| crystal | space group | case | functional | remark | calculated band gap [eV] | observed |
|---|---|---|---|---|---|---|
| Hg2CdSe2S | Cmc2_1 | - | r2SCAN+rVV10 | - | 0.1 | - |
| HfSH2 | Pmn2_1 | - | MVS | - | 0.5 | - |
| NbVO5 | Cc | - | DD-r2SCANH with spin-orbit coupling | - | 4.3 | - |
| CdBeSSe | Pmn21 | +2.4% biaxial strain in the (001) plane | HSE06 | - | 2.9 | - |
| TiRuAl2 | P-6m2 | - | HSE06 | - | 0.0 | - |
| PbBiVO5 | P-1 | uniaxial strain ε = -1% along [001] | HSE06 | - | 3.9 | - |
| Ag2MgSnS4 | P-42m | - | HSE06 | - | 1.6 | - |
| RbThF5 | P2_1/c | - | r2SCAN | - | 7.3 | - |
| CsLaSiO4 | Pnma | - | r2SCAN | - | 4.9 | - |
| C2H6MnO6P2 | P-1 | - | HSE06 | - | 5.6 | - |
| Cs2RbSbF6 | Fm-3m | - | HSE12s+SOC | - | 5.1 | - |
| KNaPtH6 | P312 | - | HSE06 | - | 4.9 | - |
| Sn3SiC4 | P-6m2 | - | HSE06 | - | 0.0 | - |
| wurtzite LiBr | P63mc | - | G0W0 with spin-orbit coupling | - | 7.9 | LiBr (NaCl structure, Fm-3m): band gap = 7.6 eV |
| antiperovskite Sc3InN | - | +1.2% (111) biaxial strain | r2SCAN-L | - | 0.0 | - |
| Tm3Au3Sb4 | I-43d | - | r2SCAN | 4f levels left out | 0.8 | - |
| IrSbTe | P2_13 | +1% (111) biaxial strain | r2SCANh | - | 1.4 | - |
| Cs3YNp2Se6 | C2/m | - | HSE06 | - | 1.6 | - |
| Sr3Sn2O7 | Cmcm | - | HSE06 | - | 4.1 | - |
| NaPb2F5 | I4/mmm | - | r2SCAN+rVV10 | - | 4.5 | - |
| SrNi2P2 | I4/mmm | - | HSE06 | - | 0.0 | SrNi2P2 (Immm): band gap = 0 eV (a metal, no gap) |
| P2Te2O9 | Cc | - | r2SCAN+rVV10 | - | 4.3 | band gap = 4.3 eV |
| C5H5BrClN | Pca2_1 | under 0.5 GPa | HISS | - | 4.6 | - |
| magnesium boron nitride (Mg3BN3) | P6_3/mmc | +1.6% (10-10) biaxial strain | HSE06 | - | 2.6 | - |